Simulation summary

LiBaRh (R-3m)
functional: r²SCAN
volume: 34 Å³/atom

FeAsO4 (Pmn21)
functional: r²SCAN+U
volume: 11 Å³/atom
experiment: FeAsO4 (P21/c): volume = 12.36 Å³/atom (diffraction)

LaMg3 (Fm-3m)
functional: GGA-PBE
volume: 26 Å³/atom
experiment: volume = 26.29 Å³/atom (diffraction)

Ta$_2$BCl$_2$ (P$\bar{3}$m1)
functional: r²SCAN+rVV10
volume: 17 Å³/atom

tetragonal zircon VBiO$_4$ (I4$_1$/amd)
functional: r²SCAN+rVV10
volume: 14 Å³/atom
experiment: volume = 14.63 Å³/atom (diffraction)

InAu$_2$Hf (Fm$\bar{3}$m)
functional: GGA-PBEsol
volume: 19 Å³/atom
experiment: volume = 17.28 Å³/atom (diffraction)

AlHgAgSe$_3$ (C222$_1$)
functional: r²SCAN+D4
volume: 25 Å³/atom

CsK2PdH3 (P4/mmm)
functional: r²SCAN
volume: 23 Å³/atom

Cd$_2$La (P6/mmm)
functional: GGA-PBE
volume: 27 Å³/atom

GaInN$_2$ (P$\bar{4}$m2), -1.2% uniaxial strain along [001]
functional: GFN1-xTB (tight binding)
volume: 15 Å³/atom

Lu$_2$NaHF$_6$ (C2/m)
functional: HSE
volume: 13 Å³/atom

PtNiCr (Imm2)
functional: r²SCAN
volume: 13 Å³/atom